Calculated properties

At the r²SCAN level, Hf6NiP2 (#189) shows a shear modulus of 86.9 GPa, a modulus of elasticity of 219 GPa, a Poisson ratio (ν) of 0.26, a volumetric mass density of 12.3 g/cm^3, an inverse volume compressibility of 151 GPa and a Ranganathan–Ostoja-Starzewski anisotropy index of 0.22.
According to PBEsol, Ga4NP2Sb (#156) (+2% uniaxial strain along [1-100]) has a N(E) within ~0.2 eV of EF of 0.128 states/eV per atom, a strain energy of 1.390 meV atom⁻¹ and a uniaxial stress (tension positive) of 1.271 GPa.
At the r2SCAN+U+rVV10 level, KNaWBr6 (#163) shows a density-of-states mass of conduction electrons of 1.1 m0, an effective density of states in the conduction band at 300 K of 3.1e+19 cm^-3, an energy separation to the next conduction band of the same spin of 0.00 eV, an energy separation to the opposite-spin conduction band minimum of 1.12 eV, a hole effective mass mp* of 2.7 m0 and a hole density-of-states effective mass of 2.9 m0.
According to r2SCAN+rVV10, Na3PaGe2Se6 (#12) has a density-of-states mass of conduction electrons of 20 m0, an effective density of states in the conduction band at 300 K of 2.2e+21 cm^-3, an energy separation to the next conduction band of 0.06 eV, a hole effective mass mp* of 0.80 m0, a hole density-of-states effective mass of 2.8 m0 and a hole effective density of states (Nv) at 300 K of 1.2e+20 cm^-3.
According to HSE06+SOC, electrons as charge carriers in stannic sulfite (Sn(SO3)2) (#14) has a Seebeck coefficient α for a doping density of 1e+18/cm³ at 300 K of -538 μV K⁻¹, a Seebeck coefficient α for a doping density of 1e+19/cm³ at 300 K of -341 μV K⁻¹, a Seebeck coefficient α for a doping density of 1e+20/cm³ at 300 K of -160 μV K⁻¹ and a Seebeck coefficient α for a doping density of 1e+21/cm³ at 300 K of -44 μV K⁻¹.
According to r2SCAN+rVV10, skippenite (Bi2TeSe2) (R-3m) has a mean atoms-in-molecules (AIM) basin volume for Bi of 25.3 Å³, a mean atoms-in-molecules (AIM) basin volume for Te of 36.6 Å³ and a mean atoms-in-molecules (AIM) basin volume for Se of 33.7 Å³.
According to PBEsol, chromium monosilicide (CrSi) (#19) has a mean atomic volume of 11.8 Å³/atom. In experiments on CrSi (P213), the volume is 12.33 Å³/atom (diffraction).
At the r²SCAN level, Sc5MgRu4 (#123) shows a volume-normalised absorption cross-section of a small spherical particle in water over 400–700 nm of 16 μm²/μm³ and a volume-normalised absorption cross-section of a small spherical particle in water over 700–1350 nm of 8.6 μm²/μm³.
At the BEEF-vdW level, the Ag3Cu2Al3 (11-20) surface (#160) (5.7 Å film) (remark: doubtful: it includes the strain energy of another functional's geometry) shows an E_surf of 0.98 J m⁻².
At the r²SCAN level, YScSe3 (#62) shows an isochoric specific heat capacity (298 K) of 0.320 J/g·K.
According to r²SCAN, Ba3MgIrO6 (R-3c) has a F_vib including zero-point energy at 50 K of 51 meV atom⁻¹, a F_vib including zero-point energy at 100 K of 48 meV atom⁻¹, a F_vib including zero-point energy at 200 K of 35 meV atom⁻¹, a F_vib including zero-point energy at 298 K of 13 meV atom⁻¹, a F_vib including zero-point energy at 600 K of -93 meV atom⁻¹ and a F_vib including zero-point energy at 1000 K of -291 meV atom⁻¹.
At the r2SCAN+rVV10 with HSE06 band edges level, C2/m Ga2O3(100) on P4/nmm AcOBr(001) shows a valence band offset ΔEv (positive if lower in AcOBr) of -0.15 eV and a conduction band offset ΔEc (positive if lower in AcOBr) of -1.17 eV.
At the r2SCAN, at 300 K with vibrations level, AlTi4N3 (#194) shows a mean atomic volume of 11.4 Å³/atom. In experiments on it, the volume is 11.33 Å³/atom (diffraction).
According to r²SCAN, Y8RhAg2 (C2/m) has a number of electrons in occupied 4d states per Y atom of 2.1, a barycentre of the filled part of the Y 4d band referenced to the Fermi energy of -1.33 eV, a number of electrons in occupied 4d states per Rh atom of 8.4, a barycentre of the filled part of the Rh 4d band referenced to the Fermi energy of -2.66 eV, a number of electrons in occupied 4d states per Ag atom of 9.7 and a barycentre of the filled part of the Ag 4d band referenced to the Fermi energy of -5.23 eV.
At the r2SCAN+U shifted to the HSE06 gap level, TlV(SO4)2 (#148) shows a refractive index perpendicular to the c axis at 589 nm of 1.78 and a refractive index along the c axis at 589 nm of 1.77.
At the PBEsol level, the InGaAlP3 (010) surface (#9) (17.8 Å film) shows a surface ionization potential (IP) of 5.34 eV.
According to r²SCAN, Mg2Ag5Au5 (#12) has a D(EF) of 0.25 per eV per atom.
At the r2SCAN+rVV10 shifted to the HSE06 gap level, zirconium(IV) chloride (ZrCl4) (#29) shows a direct-transition absorption onset at α = 1 × 10⁴ cm⁻¹ of 4.88 eV, a calculated absorption edge offset above Eg of 0.03 eV, a direct-transition absorption onset at α = 10 × 10⁴ cm⁻¹ of 5.04 eV, an α at 589 nm (direct transitions only) of 0.00 per μm and an ideal solar cell efficiency for a 0.5 μm thick absorber with direct absorption only of 0.0 %.
According to r²SCAN, LuCuW2O8 (#13) has a highest longitudinal-optic (LO) polar mode frequency of 884 cm-1.
According to r²SCAN, TiRhIr2 (#123) has a Vzz at the Ti nucleus of -0.71 ×10²¹ V/m², an EFG asymmetry parameter η at the Ti site of 0.00, a size of the Ti NMR quadrupolar coupling CQ of 4.26 MHz, a highest zero-field quadrupole resonance frequency of the Ti nuclei of 0.913 MHz, a Vzz at the Rh nucleus of -2.35 ×10²¹ V/m² and an EFG asymmetry parameter η at the Rh site of 0.00.
According to HSE06, GeSi3 (#115) has a calculated band gap of 0.92 eV.
At the r2SCAN+rVV10 level, C11H8Cl2N2O2 (#2) shows a hole effective mass mh* at 17° from [010] of 2.7 m0 and an effective hole mass along a direction tilted 17° from the normal to the b–c plane of 5.0 m0.
According to PBEsol, TiMo2TaSi4 (#25) (+3% uniaxial strain along [010]) (remark: without LO-TO splitting) has a highest Γ-point phonon frequency of 397 cm-1.
At the r²SCAN level, YVMnSi2 (I-4m2) shows a volume-normalised absorption cross-section of a small spherical particle in water over 400–700 nm of 13 μm²/μm³ and a volume-normalised absorption cross-section of a small spherical particle in water over 700–1350 nm of 4.4 μm²/μm³.